r2SCAN gives ZrTe (space group No. 129) a lowest optical phonon at the zone centre (negative if imaginary) of 53.44 cm⁻¹, a mean linear thermal expansion coefficient at 300 K of 16.01 10⁻⁶/K, a thermal expansion coefficient across the c axis at 300 K of 9.104 10⁻⁶/K, a thermal expansion coefficient along the c axis at 300 K of 29.83 10⁻⁶/K, a mean Grüneisen parameter at 300 K of 0.786 and a heat capacity at constant pressure at 300 K of 48.46 J/(mol K). PET-OMAD-S (machine-learned potential) gives YSi2NbO8 (space group No. 119) a lowest optical phonon at the zone centre (negative if imaginary) of 115.9 cm⁻¹, a mean linear thermal expansion coefficient at 300 K of 2.771 10⁻⁶/K, a mean Grüneisen parameter at 300 K of 0.641, a heat capacity at constant pressure at 300 K of 204.4 J/(mol K) and an entropy at 298.15 K of 178.6 J/(mol K). r2SCAN predicts that Al2B3P5 (space group Imm2) has a lowest optical phonon at the zone centre (negative if imaginary) of 123.0 cm⁻¹, a mean linear thermal expansion coefficient at 300 K of 3.117 10⁻⁶/K, a mean Grüneisen parameter at 300 K of 0.585, a heat capacity at constant pressure at 300 K of 175.1 J/(mol K) and an entropy at 298.15 K of 145.4 J/(mol K). PET-OMAD-S (machine-learned potential) predicts that Ba2CaTe3 (space group No. 164) has a lowest optical phonon at the zone centre (negative if imaginary) of 58.73 cm⁻¹, a mean linear thermal expansion coefficient at 300 K of 17.70 10⁻⁶/K, a thermal expansion coefficient across the c axis at 300 K of 12.53 10⁻⁶/K, a thermal expansion coefficient along the c axis at 300 K of 28.04 10⁻⁶/K, a mean Grüneisen parameter at 300 K of 1.660 and a heat capacity at constant pressure at 300 K of 150.78 J/(mol K). PBEsol predicts that ordered Hf0.5Zr0.5C (space group No. 123) has a lowest optical phonon at the zone centre (negative if imaginary) of 185.3 cm⁻¹, a mean linear thermal expansion coefficient at 300 K of 5.419 10⁻⁶/K, a thermal expansion coefficient across the c axis at 300 K of 5.399 10⁻⁶/K, a thermal expansion coefficient along the c axis at 300 K of 5.459 10⁻⁶/K, a mean Grüneisen parameter at 300 K of 1.596 and a heat capacity at constant pressure at 300 K of 37.88 J/(mol K). PBEsol gives NiAl (space group No. 12) a lowest optical phonon at the zone centre (negative if imaginary) of 151.2 cm⁻¹, a mean linear thermal expansion coefficient at 300 K of 10.99 10⁻⁶/K, a mean Grüneisen parameter at 300 K of 1.738, a heat capacity at constant pressure at 300 K of 45.42 J/(mol K) and an entropy at 298.15 K of 49.38 J/(mol K). In experiments on NiAl (Pm-3m), the linear thermal expansion coefficient is 14.8 10⁻⁶/K (mean up to 800 C) and the heat capacity is 45.9 J/(mol K) (300 K). In experiments on NiAl (cubic, Pm-3m), the standard entropy is 54.1 J/(mol K) (298 K). PBEsol predicts that Sr3PCl3 (space group No. 221) has a lowest optical phonon at the zone centre (negative if imaginary) of 57.79 cm⁻¹, a mean electronic relative permittivity of 4.429, a mean linear thermal expansion coefficient at 300 K of 12.13 10⁻⁶/K, a mean Grüneisen parameter at 300 K of 1.032, a heat capacity at constant pressure at 300 K of 169.40 J/(mol K) and an entropy at 298.15 K of 276.22 J/(mol K). r2SCAN gives Ti2N2O (space group No. 139) a lowest optical phonon at the zone centre (negative if imaginary) of 207.2 cm⁻¹, a heat capacity at constant pressure at 300 K of 88.10 J/(mol K) and an entropy at 298.15 K of 78.70 J/(mol K). r2SCAN gives SrIn2P2 (space group No. 166) a lowest optical phonon at the zone centre (negative if imaginary) of 63.24 cm⁻¹, a mean linear thermal expansion coefficient at 300 K of 10.12 10⁻⁶/K, a thermal expansion coefficient across the c axis at 300 K of 9.628 10⁻⁶/K, a thermal expansion coefficient along the c axis at 300 K of 11.11 10⁻⁶/K, a mean Grüneisen parameter at 300 K of 1.178 and a heat capacity at constant pressure at 300 K of 117.85 J/(mol K). r2SCAN gives C15 NbCr2 a lowest optical phonon at the zone centre (negative if imaginary) of 195.6 cm⁻¹, a mean linear thermal expansion coefficient at 300 K of 5.638 10⁻⁶/K, a mean Grüneisen parameter at 300 K of 1.468, a heat capacity at constant pressure at 300 K of 70.77 J/(mol K) and an entropy at 298.15 K of 82.62 J/(mol K). In experiments on it, the heat capacity is 17.45 cal/(mol K) (298 K) and the standard entropy is 83.7 J/(mol K) (cubic, 298 K). r2SCAN predicts that PtSi (space group No. 129) has a lowest optical phonon at the zone centre (negative if imaginary) of 98.59 cm⁻¹, a mean linear thermal expansion coefficient at 300 K of 10.62 10⁻⁶/K, a thermal expansion coefficient across the c axis at 300 K of 13.24 10⁻⁶/K, a thermal expansion coefficient along the c axis at 300 K of 5.372 10⁻⁶/K, a mean Grüneisen parameter at 300 K of 2.342 and a heat capacity at constant pressure at 300 K of 46.56 J/(mol K). When PtSi (Pnma) is measured, the linear thermal expansion coefficient is 14 10⁻⁶/K (298 K) and the linear thermal expansion coefficient is 12.9 10⁻⁶/K (along c, from room temperature to about 950 K, by x-ray diffraction, on a powder). PBEsol predicts that SrO (space group No. 194) has a lowest optical phonon at the zone centre (negative if imaginary) of 117.3 cm⁻¹, a mean linear thermal expansion coefficient at 300 K of 13.84 10⁻⁶/K, a thermal expansion coefficient across the c axis at 300 K of 14.05 10⁻⁶/K, a thermal expansion coefficient along the c axis at 300 K of 13.44 10⁻⁶/K, a mean Grüneisen parameter at 300 K of 1.675 and a heat capacity at constant pressure at 300 K of 45.60 J/(mol K). Measurements on SrO (B1, Fm-3m) find a heat capacity of 45.4 J/(mol K) (298 K). Measurements on SrO (Fm-3m) find a linear thermal expansion coefficient of 13.1 10⁻⁶/K and a Grüneisen parameter of 1.74. Measurements on SrO (NaCl type, Fm-3m) find a linear thermal expansion coefficient of 13.5 10⁻⁶/K. Measurements on SrO (cubic, Fm-3m) find a linear thermal expansion coefficient of 13.5 10⁻⁶/K (293 to 923 K). PBEsol predicts that Ba2HfPdO6 (space group No. 225) has a lowest optical phonon at the zone centre (negative if imaginary) of 119.7 cm⁻¹, a mean linear thermal expansion coefficient at 300 K of 8.042 10⁻⁶/K, a mean Grüneisen parameter at 300 K of 1.631, a heat capacity at constant pressure at 300 K of 205.7 J/(mol K), an entropy at 298.15 K of 231.7 J/(mol K) and a birefringence (extraordinary less ordinary index) of 0.000. PET-OMAD-S (machine-learned potential) gives Cu3Au-type TiIr3 a lowest optical phonon at the zone centre (negative if imaginary) of 130.9 cm⁻¹, a mean linear thermal expansion coefficient at 300 K of 7.787 10⁻⁶/K, a mean Grüneisen parameter at 300 K of 2.473, a heat capacity at constant pressure at 300 K of 96.12 J/(mol K) and an entropy at 298.15 K of 131.84 J/(mol K). r2SCAN predicts that NbVMn2 (space group No. 225) (remark: doubtful: a missing or small moment may come from starting with too little spin, or none) has a lowest optical phonon at the zone centre (negative if imaginary) of 248.1 cm⁻¹, a mean linear thermal expansion coefficient at 300 K of 5.872 10⁻⁶/K, a mean Grüneisen parameter at 300 K of 1.477, a heat capacity at constant pressure at 300 K of 90.68 J/(mol K) and an entropy at 298.15 K of 95.44 J/(mol K). r2SCAN predicts that GaAl2P3 (space group No. 71) has a lowest optical phonon at the zone centre (negative if imaginary) of 98.15 cm⁻¹, a mean linear thermal expansion coefficient at 300 K of 17.68 10⁻⁶/K, a mean Grüneisen parameter at 300 K of 2.352, a heat capacity at constant pressure at 300 K of 144.90 J/(mol K) and an entropy at 298.15 K of 181.92 J/(mol K).